First-principles data

Crystal & Space group & Case & experiment & Method & Remark & Result \\
\hline
rhombohedral Bi$_{2}$MgHfO$_{6}$ & R3 & - & - & r2SCAN meta-GGA & - & mean phonon frequency (Bi) 100 cm-1; mean phonon frequency (Mg) 311 cm-1; mean phonon frequency (Hf) 158 cm-1; mean phonon frequency (O) 388 cm-1 \\
orthorhombic Y$_{3}$GaS$_{6}$ & Cmc2$_{1}$ & - & - & Boltzmann equation in r²SCAN+rVV10 & - & share of the lattice thermal conductivity that is tunnelling between modes at 300 K by the Boltzmann equation in r2SCAN 6.12 %; ratio of the best direction's lattice thermal conductivity to the worst's at 300 K by the Boltzmann equation in r2SCAN 1.40; lattice thermal conductivity in its worst direction at 300 K by the Boltzmann equation in r2SCAN 3.24 W/(m K); mean width of the phonons, as a share of their frequency, at 300 K by the Boltzmann equation in r2SCAN 1.39 %; mean lattice thermal conductivity in r2SCAN with dispersion forces at 300 K 4.07 W/(m K) \\
cubic ZrW$_{2}$O$_{8}$ & P2$_{1}$3 & - & band gap 4.0 eV & HSE06 hybrid DFT & - & calculated least direct gap 5.33 eV \\
half-Heusler ScNiBi & - & temperature: 300, bands: hse06, carriers: holes, doping: 19 & - & AMSET without the carriers' screening of phonons (r²SCAN's bands fitted to HSE06's, with spin-orbit coupling) & - & Seebeck coefficient with 10¹⁹ holes per cm³ at 300 K by AMSET 255 μV/K; peak power factor with holes at 300 K by AMSET 34.5 μW/(cm K²); peak power factor with holes at 300 K by AMSET along the best axis 34.5 μW/(cm K²); ratio of the best axis's peak power factor with holes at 300 K by AMSET to the worst axis's at that doping 1.0; peak figure of merit with holes at 300 K for an assumed lattice 0.63 \\
rhombohedral Co$_{4}$Pd(11$\bar{2}$0) surface & R$\bar{3}$m & t$_{film}$ = 7.6 Å & - & HSEsol & doubtful: it includes the strain energy of another functional's geometry & surface energy 1.83 J/m² \\
tetragonal TaNi$_{4}$Al$_{5}$ & P4/mmm & - & - & r2SCAN meta-GGA & - & resistivity from phonons at 300 K (in the basal plane) 11.22 μΩ cm; resistivity from phonons at 300 K (along c) 16.73 μΩ cm; electron-phonon coupling constant λ 0.246; electrons' mean free path at 300 K 11.85 nm \\
WC (11$\bar{2}$0)/trigonal SiO$_{2}$ (10$\bar{1}$0) interface & - & - & - & r²SCAN+rVV10 & - & shortest distance across 1.85 Å \\
a-Al$_{2}$O$_{3}$/largely disordered PdSc interface, interfacial oxygen 4.5 nm⁻² & - & - & - & r²SCAN with HSE06 band edges & a learned potential made the glass; doubtful & hole barrier 5.009 eV \\
monoclinic Ba$_{2}$PtSn & P2$_{1}$/m & - & - & HSE06 hybrid DFT & - & calculated band gap 0.00 eV \\
Ca$_{3}$GeO (121)/Ge (110) interface & - & - & - & r²SCAN+rVV10 & - & work of separation 1.71 J/m²; shortest distance across 2.33 Å \\
trigonal ZrP$_{2}$O$_{6}$H$_{2}$ & P$\bar{3}$m1 & biaxially strained by +1.6% in the (0001) plane, cell otherwise fixed & - & HSE06+BSE & - & binding energy of the lowest direct exciton 1.160 eV; refractive index at 589 nm with excitons 1.817 \\
hexagonal Ta$_{6}$O$_{13}$(TeO$_{3}$)$_{2}$ & P6$_{3}$/m & antimony on the tellurium site (Sb$_{Te}$) & - & r²SCAN+rVV10 with HSE06 band edges & - & zero phonon line (electron capture at charge 0) 2.53 eV; relaxation energy (electron capture at charge 0) 1.09 eV; mean phonon energy (electron capture at charge 0) 70 meV; classical barrier to nonradiative capture (electron capture at charge 0) 0.48 eV; emission peak if radiative (electron capture at charge 0) 1.45 eV; emission width at 300 K (electron capture at charge 0) 0.69 eV \\
orthorhombic NaPd$_{3}$H$_{2}$ & Cmmm & - & - & r2SCAN meta-GGA & - & elastic constant (C11) 209 GPa; elastic constant (C12) 79.1 GPa; elastic constant (C22) 158 GPa; elastic constant (C23) 81.2 GPa; elastic constant (C33) 228 GPa; elastic constant (C44) 38.4 GPa \\
2-MnP$_{4}$ & - & -2% (010) biaxial strain & - & r2SCAN meta-GGA & without LO-TO splitting & top optical phonon 573 cm⁻¹ \\
P63/mmc La(0001) on Pbam Ca2SnO4(010) & - & - & - & r²SCAN+rVV10 & this method failed a lab check: work of separation & work of separation 3.66 J/m² \\
FeCo2Ni & P-3m1 & - & - & r2SCAN meta-GGA & - & net moment 1.83 μB per atom \\
orthorhombic Cu$_{2}$MnSiS$_{4}$ & Pmn2$_{1}$ & - & - & r2SCAN meta-GGA & - & mean phonon frequency (Cu) 117 cm-1; mean phonon frequency (Mn) 155 cm-1; mean phonon frequency (Si) 380 cm-1; mean phonon frequency (S) 279 cm-1 \\
rhombohedral Na$_{3}$Tl$_{3}$MgI$_{8}$ & R$\bar{3}$m & - & - & r²SCAN+rVV10 & - & calculated band gap 2.91 eV \\
orthorhombic Sr$_{2}$LaTa$_{3}$O$_{11}$ & Immm & - & - & r2SCAN meta-GGA & - & mean Bader basin volume (Sr) 17.8 Å³; mean Bader basin volume (La) 17.5 Å³; mean Bader basin volume (Ta) 9.1 Å³; mean Bader basin volume (O) 14.8 Å³ \\
rhombohedral BiAlO$_{3}$ & R3c & - & static permittivity 94.2 (rhombohedral, ceramic, 298 K) & r²SCAN+D3(BJ)-ATM & - & static permittivity 50.1 \\
tetragonal BaS$_{3}$ & P$\bar{4}$2$_{1}$m & fluorine on the sulfur site (F$_{S}$), crystallographic site 4e, x/a = 0.18, y/b = 0.68, z/c = 0.48 & - & DD-RSH-CAM & - & transition level above valence band (+1/0) 0.55 eV; transition level below conduction band (+1/0) 2.37 eV; transition level above valence band (0/-1) 1.06 eV; transition level below conduction band (0/-1) 1.87 eV \\
orthorhombic La$_{4}$Cu$_{3}$Au & Pmm2 & - & - & r2SCAN meta-GGA & - & net spin moment (with spin-orbit coupling) 0.15 μB per formula unit \\
Na (110)/Pt$_{2}$Ge$_{3}$ (001) interface, lattice match 2 & - & - & - & r²SCAN+rVV10 & - & work of separation 1.37 J/m²; shortest distance across 2.89 Å; contact potential -1.81 eV \\
CaNiGe & P4/nmm & - & - & r2SCAN meta-GGA & - & highest phonon energy 29 meV \\
beta-Sb$_{2}$O$_{3}$ & - & n-type carriers & - & r²SCAN + spin-orbit coupling & - & highest power factor over relaxation time (300 K) 6.1 ×10¹⁰ W/(m K² s); highest power factor over relaxation time (600 K) 16 ×10¹⁰ W/(m K² s); highest power factor over relaxation time (900 K) 29 ×10¹⁰ W/(m K² s) \\
half-Heusler MnIrSn & - & - & - & r²SCAN0 & - & energy of formation -0.43 eV per atom \\
Bi2NiOsO8 & P-1 & 189Os Mössbauer spectrum & - & r2SCAN meta-GGA & - & isomer shift against a source of ¹⁸⁹Ir (Os) -2.07 mm/s \\
trigonal ZrSnPtS$_{6}$ & P3m1 & +0.75% shear, axes [11$\bar{2}$0] and [1$\bar{1}$00] & - & r²SCAN+D3(BJ) & - & lowest optical phonon at the zone centre (negative if imaginary) 24.51 cm⁻¹ \\
tetragonal Cs$_{3}$TlCl$_{4}$ & P4/mmm & - & - & r²SCAN+rVV10 & - & energy of formation -2.04 eV per atom \\
cubic TiCoPdSn & F$\bar{4}$3m & - & - & r2SCAN meta-GGA & - & net moment 0.00 μB per atom \\
trigonal CdZn$_{7}$S$_{5}$Se$_{3}$ & P3m1 & antimony on the sulfur site (Sb$_{S}$) (site 2 of 5), 1/15 substitution & - & r²SCAN+D4 & - & substitution energy 3.13 eV \\
orthorhombic ordered Sr$_{1.5}$Ca$_{0.5}$Sb & Ibam & - & - & r²SCAN+rVV10 & - & net moment 0.33 μB per atom \\